First-principles data

Calculations on KAuNpSe3 (Cmcm, No. 63) with r2SCAN+rVV10 yield a distance to the convex hull of 0.0 meV atom⁻¹, a cohesive energy (E_coh) of 4.23 eV atom⁻¹, a theoretical density of 7.38 g/cc and a SOC-corrected formation energy of -1.257 eV atom⁻¹.
Calculations on HfPd6Zn (P4/mmm, No. 123) with r²SCAN yield a real part of the dielectric function at 633 nm of 10 and a dielectric loss factor ε″ at 633 nm wavelength of 30.
Calculations on positive charge carriers (holes) in Ga2SiSe (I-42d, No. 122) with r2SCAN with spin–orbit coupling yield a thermopower at 900 K for a doping level of 1e+18 cm⁻³ of 707 uV/K, a thermopower at 900 K for a doping level of 1e+19 cm⁻³ of 513 uV/K, a thermopower at 900 K for a doping level of 1e+20 cm⁻³ of 319 uV/K and a thermopower at 900 K for a doping level of 1e+21 cm⁻³ of 143 uV/K.
With r²SCAN, we obtain for GaVMo3S8 (R3m) a slope of Eg versus pressure of 3.8 meV/GPa, a calculated V(dE_g/dV) of -0.35 eV, a calculated dE_g^dir/d ln V of -0.35 eV, a d ln M/d ln V of 0.76 and a hydrostatic bulk modulus of 92.7 GPa.
With r²SCAN, we obtain for FeSi-type TcSi a CIE 1976 lightness of 75, an a* (CIELAB colour) of 0.00, a b* coordinate in CIELAB colour space of 3 and a colour coordinate C* (CIELAB) of 3.
With r²SCAN, we obtain for LiGdS2 (R-3m) a basal-plane hole effective mass of 2.4 mₑ and a c-axis hole effective mass of 0.50 mₑ.
Calculations on Ti5Pd (Cmmm, No. 65) (+2% uniaxial strain parallel to [100]) with MACE-MPA-0 (machine-learned potential) yield a lowest zone-center optical phonon frequency (negative if imaginary) of 49.38 cm-1.
Calculations on GaAl3N4 (R3m) (at 12 GPa) with r²SCAN yield a lowest zone-center optical phonon frequency (negative if imaginary) of 131.3 cm-1, a lattice thermal conductivity (κxx + κyy + κzz)/3 at room temperature of 173.4 W m-1 K-1, a basal-plane (⊥ c) lattice thermal conductivity at room temperature of 219.8 W m-1 K-1 and an average lattice thermal conductivity of the isotopically pure crystal at room temperature of 183.0 W m-1 K-1.
With r²SCAN, we obtain for Cu2ZnSiS4 (Pc) (at 300 K) a lattice contribution to the thermal conductivity parallel to a of 6.7 W m-1 K-1, a lattice thermal conductivity along [010] of 5.7 W m-1 K-1 and a c-axis lattice thermal conductivity of 6.2 W m-1 K-1.
With r²SCAN, we obtain for KLi4Pd3F12 (Im-3, No. 204) a R(450 nm) of 9 %, a R(550 nm) of 8 %, a R(633 nm) of 8 % and a R(650 nm) of 8 %.
Calculations on TlLu(CO3)2 (C2/c) with r²SCAN yield a centroid of the Tl-projected phonon DOS of 48 cm-1, a centroid of the Lu-projected phonon DOS of 128 cm-1, a centroid of the C-projected phonon DOS of 1006 cm-1 and a centroid of the O-projected phonon DOS of 490 cm-1.
Calculations on Ba3Fe2TiO9 (P-3m1, No. 164) with r2SCAN+U yield a worst-axis ρ0λ of 78.1 ×10⁻¹⁶ Ω m² and a spin polarisation of the current of 82 %.
With r2SCAN+U, we obtain for Sr3FeScO6 (R-3c, No. 167) a volume per atom of 13.7 Å3/atom.
With r²SCAN, we obtain for Sr3TaO6 (P2_1/c, No. 14) a DOS at the Fermi level (SOC included) of 0.36 per eV per atom.
With r²SCAN, we obtain for LiSrTa2O6F (Imma) a hole effective mass along b of 2.1 mₑ, a c-axis hole effective mass of 3.2 mₑ and an effective hole mass parallel to a of 4.5 mₑ.
Calculations on CuPdSe2 (Pmna, No. 53) with r²SCAN yield a worst-axis ρ0λ of 48.3 ×10⁻¹⁶ Ω m².
Calculations on MgNi8 (I4/mmm, No. 139) with r²SCAN yield an interband ε2 at 0.5 eV of 100, an interband ε2 at 0.75 eV of 43, an interband ε2 at 1 eV of 39, an interband ε2 at 1.25 eV of 34, an interband ε2 at 1.5 eV of 29 and an interband ε2 at 2 eV of 20.
With r²SCAN, we obtain for Rh4Co5 (I4/mmm, No. 139) an electronic DOS in a window of about ±0.2 eV centered on the Fermi energy of 0.924 states/eV per atom, a spin polarization near the Fermi level of -38.59 % and a maximum local spin moment of 2.063 μ_B.
Calculations on Au3In (P4/mmm) with GGA-PBEsol yield an E_form of -0.10 eV atom⁻¹.
Experiment gives C6H4ClNO2 (P-1) at ambient pressure a volume of 11.01 Å³/atom (90 K, diffraction). With PET-OMat-S+D3(BJ) (machine-learned potential), we obtain for C6H4ClNO2 (P-1, No. 2) (P = 1.5 GPa) a volume per atom of 10.0 Å3/atom.
With r2SCAN+rVV10, we obtain for SnGeSb2 (R-3m) a Sn 5s PDOS per atom integrated over occupied states of 1.6, an occupied Sn 5s band center relative to the Fermi level of -6.95 eV, a Sn 5p PDOS per atom integrated over occupied states of 2.4, an occupied Sn 5p band center relative to the Fermi level of -3.52 eV, a Ge 4s PDOS per atom integrated over occupied states of 1.6 and an occupied Ge 4s band center relative to the Fermi level of -8.00 eV.
With r²SCAN, we obtain for Sc3ZrO (C2/m, No. 12) a volume per atom of 18.9 Å3/atom.
With r2SCAN+U, we obtain for ScTi3O6 (C2) a theoretical density of 4.10 g/cc and an energy relative to the most stable decomposition products of 15 meV atom⁻¹.
Calculations on ScCuAg (I4mm, No. 107) with HISS yield a volume per atom of 17.1 Å3/atom.
With r2SCAN+rVV10, we obtain for PrTeCl (P4/nmm, No. 129) (at 600 kelvin) a frequency ω at which the normalized cumulative κL reaches 50% of 67 cm-1 and a frequency ω at which the normalized cumulative κL reaches 90% of 186 cm-1.
Calculations on positive charge carriers (holes) in YPSe2S2 (P-1, No. 2) with HSE06 with spin–orbit coupling yield a thermopower at 600 K for a doping level of 1e+18 cm⁻³ of 710 uV/K, a thermopower at 600 K for a doping level of 1e+19 cm⁻³ of 512 uV/K, a thermopower at 600 K for a doping level of 1e+20 cm⁻³ of 316 uV/K and a thermopower at 600 K for a doping level of 1e+21 cm⁻³ of 129 uV/K.
Calculations on RbAgPaTe3 (Cmcm) with r2SCAN+rVV10 yield an electric field gradient (EFG) Vzz at rubidium nuclei of 0.55 ×10²¹ V/m², an EFG asymmetry parameter η at the Rb site of 0.51, a size of the Rb NMR quadrupolar coupling CQ of 1.77 MHz, a Rb NQR frequency ν_NQR (highest line) of 0.920 MHz, an electric field gradient (EFG) Vzz at silver nuclei of -1.63 ×10²¹ V/m² and an EFG asymmetry parameter η at the Ag site of 0.32.
With PBE+D3, we obtain for C14 Laves phase TiCr2 an aggregate shear modulus of 77.1 GPa, an E_iso of 206 GPa, an isotropic Poisson's ratio of 0.337, an elastic tensor component C11 of 337 GPa, an elastic tensor component C12 of 148 GPa and an elastic tensor component C13 of 155 GPa.
Calculations on Pd9Cu2Bi (P4/mmm, No. 123) with r²SCAN yield an E_form of -0.11 eV atom⁻¹.
With r²SCAN, we obtain for HfNbN (P3m1, No. 156) a Hf 5d PDOS per atom integrated over occupied states of 2.6, an occupied Hf 5d band center relative to the Fermi level of -2.87 eV, a Nb 4d PDOS per atom integrated over occupied states of 3.9, an occupied Nb 4d band center relative to the Fermi level of -2.57 eV, a N 2p PDOS per atom integrated over occupied states of 4.0 and an occupied N 2p band center relative to the Fermi level of -5.93 eV.
Calculations on RbLiCdO2 (C2/m) with r²SCAN yield a volume per atom of 16.2 Å3/atom.
With AK13, we obtain for Ba4SrO5 (I4/m, No. 87) (applied [110]–[001] shear of +3.38%) a calculated smallest direct gap of 3.665 eV.